DFT results

Crystal  Symmetry  System  Method  Result  expt.
Ti5NaSe8  C2/m  -  DFT (r2SCAN)  net spin moment 0.28 μB/atom  -
AlMnFe2  I4mm  -  DFT (r2SCAN)  ∂Pa/∂T at constant strain at 300 K 4.9 MPa/K; temperature derivative of thermal pressure in the b direction at 300 K 4.9 MPa/K; thermal pressure slope ∂Pth/∂T along c at 300 K 2.9 MPa/K  -
NaCdPO4  Pnma  -  DFT (r2SCAN)  mean Na Bader volume 8.3 Å3; mean Cd Bader volume 15.2 Å3; mean P Bader volume 2.9 Å3; mean O Bader volume 15.7 Å3  -
Cs6AlAs3  P21/m  -  r2SCAN+rVV10  5p orbital population per Cs atom (occupied states) 5.9; mean energy of the filled cesium 5p states measured from the valence band edge -9.89 eV; 3p orbital population per Al atom (occupied states) 2.0; 4s orbital population per As atom (occupied states) 1.7; mean energy of the filled arsenic 4s states measured from the valence band edge -9.21 eV; 4p orbital population per As atom (occupied states) 4.6  -
GaAuGe  P63mc  -  DFT (r2SCAN)  wavelength of the dip in reflectivity 670 nm; reflectivity at the dip wavelength 43 %  -
CuK2P  Cmcm  neutral potassium-site vacancy, calculated in a cell of 32 atoms  DD-RSH-CAM  calculated maximum gap around the Fermi energy 1.791 eV; cell spin magnetic moment 1 Bohr magnetons; maximum spin magnetic moment on a single atom 0.163 Bohr magnetons  -
Ni2BaAs4  I4/mmm  -  DFT (r2SCAN)  shortest Ni–As bond length 2.29 angstrom; shortest Ba–As bond length 3.48 angstrom  -
AuRu2Hf3  P4/mmm  -  DFT (r2SCAN)  unscreened Drude plasma energy 4.28 eV; lowest of the three principal unscreened plasma energies 3.60 eV; lowest plasmon frequency 12.56 eV; quasi-static Q_LSPR (−ε1/ε2) at 633 nm 0.01; solar absorptance of an opaque sample 45 %; visible light transmission (VLT) through a 10 nm film 27 %  -
AuCu3Sr2Ge4  P-4m2  -  DFT (r2SCAN)  3d orbital population per Cu atom (occupied states) 9.7; EF-referenced center of mass of the occupied Cu 3d partial DOS -3.27 eV; 5d orbital population per Au atom (occupied states) 9.6; EF-referenced center of mass of the occupied Au 5d partial DOS -5.16 eV; 4s orbital population per Ge atom (occupied states) 1.6; EF-referenced center of mass of the occupied Ge 4s partial DOS -8.45 eV  -
Al2CaSr2Ge2  Immm  -  DFT (r2SCAN)  calculated VBM–CBM gap 0.00 eV  -
SnTaRu2  I4/mmm  -  DFT (r2SCAN)  DOS(EF) 0.37 per eV per atom  -
Pd2Y6O  P21/c  -  DFT (r2SCAN)  μ0M 0.059 T; Fermi-level spin polarization -1 %  -
Zr2RuAu  P4/mmm  -  DFT (r2SCAN)  mean Zr Bader volume 14.0 Å3; mean Ru Bader volume 22.1 Å3; mean Au Bader volume 24.5 Å3  -
Co2Mn  Fd-3m  -  r2SCAN + spin-orbit coupling  orbital moment of Mn for a-axis magnetisation 0.007 Bohr magnetons; orbital moment of Co for a-axis magnetisation 0.077 Bohr magnetons  -
Al3V12C8  P63/mcm  -  DFT (r2SCAN)  mean V Bader volume 9.5 Å3; mean Al Bader volume 16.6 Å3; mean C Bader volume 10.6 Å3  -
C12H10N2O3  P-1  -  r2SCAN+rVV10  2p orbital population per N atom (occupied states) 2.5; mean energy of the filled nitrogen 2p states measured from the valence band edge -6.63 eV  -
Ag9Pd2Sr3  Immm  -  DFT (r2SCAN)  4d orbital population per Pd atom (occupied states) 9.6; EF-referenced center of mass of the occupied Pd 4d partial DOS -2.29 eV; 4d orbital population per Ag atom (occupied states) 9.9; EF-referenced center of mass of the occupied Ag 4d partial DOS -4.81 eV  -
Cu6PtRh  P4/mmm  -  rMS-RPBEl  density of states within about 0.4 eV of the Fermi energy 0.699 states/eV per atom  -
Rh9Ta2Zr  P-3m1  under uniaxial strain of -2% in the [11-20] direction  DFT-PBEsol  lowest q = 0 optical phonon frequency ν_opt (minus sign if imaginary) 100.9 cm^-1  -
LiRh  P-6m2  -  DFT (r2SCAN)  ΔEf -0.17 eV/atom  -
Cu6Si  R-3m  -  DFT (r2SCAN)  real part of the dielectric constant at a wavelength of 633 nm -7.8; dielectric loss factor ε″ at 633 nm wavelength 8.0  -
Nb3AsSe3  P63/m  -  DFT (r2SCAN)  shear modulus 49 GPa; Young modulus 124 GPa  -
InIr4Sr2Sb3  P-4m2  (001) surface plane, terminated by Sb over 2 Ir  DFT (r2SCAN)  work function 4.20 eV  -
W2GaC  R3m  -  rMS-RPBEl  average volume per atom 13.1 Å3/atom  -
CaRh2Al2  P4/nmm  -  DFT (r2SCAN)  R(450 nm) 58 %; R(550 nm) 60 %; R(633 nm) 63 %; R(650 nm) 62 %  -
GaTe  C2/m  -  hybrid DFT (HSE06)  calculated Eg^dir 1.36 eV; calculated band gap including spin-orbit coupling 0.43 eV; calculated spin-orbit-corrected direct band-gap energy 1.28 eV  GaTe (P63/mmc): smallest direct gap = 1.45 eV (film, optical transmission); GaTe (monoclinic layered, C2/m): band gap = 1.66 eV (photoluminescence)
Ti8FeAu3  P4/mmm  -  DFT (r2SCAN)  partial DOS of Ti 3d states at EF per eV and Ti atom 0.49; partial DOS of Fe 3d states at EF per eV and Fe atom 0.33; partial DOS of Au 5d states at EF per eV and Au atom 0.069  -
InAgFr2F6  Fm-3m  -  DFT (r2SCAN)  4d orbital population per Ag atom (occupied states) 10; mean energy of the filled silver 4d states measured from the valence band edge -0.75 eV; 5s orbital population per In atom (occupied states) 0.5; mean energy of the filled indium 5s states measured from the valence band edge -5.94 eV; 5p orbital population per In atom (occupied states) 0.6; mean energy of the filled indium 5p states measured from the valence band edge -4.69 eV  -
ScSe  P63/mmc  -  r2SCAN+rVV10  density of states within about 0.2 eV of the Fermi energy 0.592 states/eV per atom; average Fermi velocity 4.050 10⁵ m/s  -
RhNi8Y3  R-3m  -  DFT (r2SCAN)  compression modulus 147 GPa  -
B2 HfCo  Pm-3m  double counting: fixed, bands: pbesol, kelvin: 600  PBEsol+DMFT at 600 K with a fixed double counting, paramagnetic  charge gap of the paramagnetic DMFT solution 0.0 eV; DFT+DMFT mass enhancement factor 1.73; Sommerfeld coefficient γ per formula unit from DMFT 8.7 mJ/(mol K²); max. long-lived local moment mz (DMFT, PM phase) 0.49 Bohr magnetons; largest instantaneous local magnetic moment along one axis from DMFT 1.49 Bohr magnetons  -
BiTeBr  Pmmn  (021) surface  r2SCAN+rVV10  surface energy γ 0.03 J/m²  -